Simulation summary

1. BiCdS2Br [C2/m], Tb on Cd's site, site 2c at 0 0 0.5, in the growth that favours it most: r2SCAN with HSE06 band edges (remark: further charges may be stable) midgap formation energy -0.31 eV
2. ThNb3O9 [P21/m]: r²SCAN Vzz(Th) 34.8 ×10²¹ V/m², Th-site field-gradient asymmetry parameter 0.07, Th quadrupolar coupling constant CQ (absolute value) 2614 MHz, highest zero-field quadrupole resonance frequency of the Th nuclei 783 MHz
3. NiSe [R-3m, rhombohedral], on the lattice of NiTe: r2SCAN+rVV10 (remark: without LO-TO splitting) highest Γ-point phonon frequency 276 cm⁻¹
4. PrNdO₂Br₂ [P4mm, tetragonal]: r2SCAN+rVV10 electron mass m* in the basal (ab) plane 0.42 m_0, electron mass parallel to the c-axis 0.82 m_0
5. MnSi–Si(111) interface: r2SCAN with HSE06 band edges (remark: this method failed its lab check) Schottky barrier to the conduction band 0.42 eV, Schottky barrier to the valence band 0.70 eV; vs experimental value: MnSi on Si: Schottky barrier for electrons 0.76 eV (n-type, highest reported value)
6. In₂Te₂Se [Cc, monoclinic]: r2SCAN+SOC Seebeck coefficient S (undoped, DOS scattering, 600 K) -954 μV/K, Seebeck coefficient S (undoped, DOS scattering, 900 K) -636 μV/K
7. skutterudite RhAs₃: SCAN shear modulus of a randomly oriented polycrystal 84.8 GPa, E (polycrystalline average) 210 GPa, ν (polycrystalline) 0.237, C11 254 GPa, C12 72.3 GPa, C13 72.3 GPa
8. Li₄OI₂ [I4/mmm, tetragonal]: GGA-PBEsol static relative permittivity 11.1
9. Sr3Ag2Fe2O5Se2 [I4/mmm]: r²SCAN mass-specific isochoric heat capacity at 298 K 0.374 J/g·K
10. BiSbTe₃, 2D sheet: SCAN valence band maximum below the vacuum level 5.31 eV
11. Ba₂AlNbO₆ [Fm-3m, cubic]: r²SCAN lowest ω_opt(Γ) (< 0 if imaginary) 139.9 cm⁻¹
12. HfZrAu(1 0 3) surface [I4mm, tetragonal], outermost layer Hf, subsurface ZrAu: r²SCAN E_vac − EF 4.02 eV
13. amorphous Ta71Si24Ga5 oxide: r2SCAN+rVV10 (remark: a learned potential made the glass; this method failed its lab check; its conductivities tend to be low) kAF (T = 300 K) 0.606 W/mK, thermal diffusivity (300 K) 0.299 mm²/s
14. HfZr₄N₄ [I4/m, tetragonal]: PET-OMat-S (machine-learned potential) lowest ω_opt(Γ) (< 0 if imaginary) 129.9 cm⁻¹
15. Mg₃Cr₂Al₁₈ [Fd-3m, cubic]: r²SCAN shear modulus 59.1 GPa, tensile modulus 145 GPa, Poisson's ratio 0.23, density ρ 2.94 g/cm^3, bulk modulus under hydrostatic loading 88.0 GPa, universal elastic anisotropy index 0.06; vs experimental value: density 2.86 g/cm³ (X-ray diffraction)
16. Y₄FeSn [P-1, triclinic]: r²SCAN minimum Fe–Fe interatomic distance 2.45 Å, distance between the nearest yttrium and iron atoms 2.74 Å, distance between the nearest yttrium and tin atoms 3.17 Å
17. zinc-blende CdSe, at 300 K: r2SCAN+rVV10 phonon frequency below which 50% of the heat is carried 30 cm⁻¹, phonon frequency below which 90% of the heat is carried 61 cm⁻¹
18. Mn₄Ir₇Ge₆ [Im-3m, cubic]: r²SCAN 11 component of the elastic stiffness tensor in Voigt notation 339 GPa, 12 component of the elastic stiffness tensor in Voigt notation 121 GPa, 44 component of the elastic stiffness tensor in Voigt notation 73.2 GPa
19. SnBSe₃ [P1, triclinic]: r2SCAN+rVV10 me* at 6° from the (100) plane normal 0.28 m_0, effective mass mn* for electrons 22° away from the c axis 2.1 m_0, effective electron mass along a direction 15° from [010] 3.7 m_0
20. VPd2 [Immm], +2% biaxial strain in the (010) plane: MEAM (force field) volume 14.6 Å3/atom; vs experimental value: unstrained VPd2 (Immm): volume 14.18 Å³/atom (diffraction)
21. CuP₂O₆(1 1 0) surface [C2/c, monoclinic]: r2SCAN+U+rVV10 valence band maximum below the vacuum level 7.47 eV
22. CuAlSnSe₄ [I-4, tetragonal], antisite aluminum on the tin sublattice: HSE acceptor ionization energy (1-/0) 0.07 eV, Ec − ε(1-/0) 1.52 eV
23. Mn₂Fe₃ [C2/m, monoclinic]: HSE (remark: doubtful) lowest ω_opt(Γ) (< 0 if imaginary) 15.34 cm⁻¹
24. Pd₅Cu₂Te [I4/mmm, tetragonal]: r²SCAN plasma frequency ωp 2.74 eV, vF,rms 3.48 ×10⁵ m/s, ρλ 26.0 ×10⁻¹⁶ Ω m², plasma frequency along the direction where it is lowest 2.68 eV, largest principal value of ωp 2.85 eV, ρλ along the most favorable axis 24.7 ×10⁻¹⁶ Ω m²